First-principles data

r2SCAN+rVV10 gives Sc2SnO4 (P2_1/c) a formation enthalpy of -3.2 eV per atom. r2SCAN+rVV10 gives Rb3Ce2MnS6 (C2/m) a formation enthalpy of -1.8 eV per atom. optB88-vdW gives Sc5In4Tl (P4/mmm) (remark: doubtful: it includes the strain energy of another functional's geometry) a formation enthalpy of -0.4 eV per atom. hybrid DFT (HSE06) gives Cu2ZnBSe3Cl (Pmn21) a formation enthalpy of -0.4 eV per atom. DFT (r2SCAN) gives BaNiRhP2 (I-4m2) a formation enthalpy of -1.0 eV per atom. DFT (r2SCAN) predicts that Ca2Au3Al4Si (P-4m2) has a formation enthalpy of -0.6 eV per atom. In experiments on Cu2GeS3 (Cc), the formation enthalpy is -214 kJ/mol (by electromotive force measurements). DFT (PBEsol) gives Cu2GeS3 (copper germanium sulfide) (Cm) (Cm-ordered) (remark: doubtful: it relaxed to a cell whose proportions differ from the given one's by over 8%) a formation enthalpy of -0.3 eV per atom. r2SCAN+U+rVV10 predicts that MnSb2F12 (P-1) has a formation enthalpy of -2.6 eV per atom. r2SCAN+rVV10 predicts that AgSBr3 (P-1) has a formation enthalpy of -0.2 eV per atom. DFT (r2SCAN) gives a random alloy of Lu2Ru0.75Ti1.25O7 (Fd-3m) a formation enthalpy of -3.1 eV per atom. DFT (r2SCAN) predicts that Ti4MoC4 (I4/m) has a formation enthalpy of -0.8 eV per atom. r2SCAN+rVV10 predicts that ordered In0.25Ga0.75Se (P6_3mc) has a formation enthalpy of -0.7 eV per atom. DFT (r2SCAN) gives Ba2PdGe3 (Fmmm) a formation enthalpy of -0.7 eV per atom. r2SCAN+rVV10 gives YSiSe3 (P2_1/c) a formation enthalpy of -1.3 eV per atom. r2SCAN+rVV10 gives a random alloy of Pb0.5Sn0.5O (P4/nmm) a formation enthalpy of -1.4 eV per atom. r2SCAN+rVV10 predicts that PdCr2Se4 (C2/m) has a formation enthalpy of -0.7 eV per atom.